Computed values

formula & space group & case & functional & est. Ce(III) 5d-to-4f transition energy in emission [eV] \\
\hline
Gd4Lu2Al9SiO23N & C2 & site: Gd1 & an estimate of Ce³⁺'s light (PBEsol ΔSCF and a learned potential's force constants, scaled to measurement) & 2.02 \\
M-type lutetium tantalate & C2/c, no. 15 & - & an estimate of Ce³⁺'s light (PBEsol ΔSCF and a learned potential's force constants, scaled to measurement) & 2.71 \\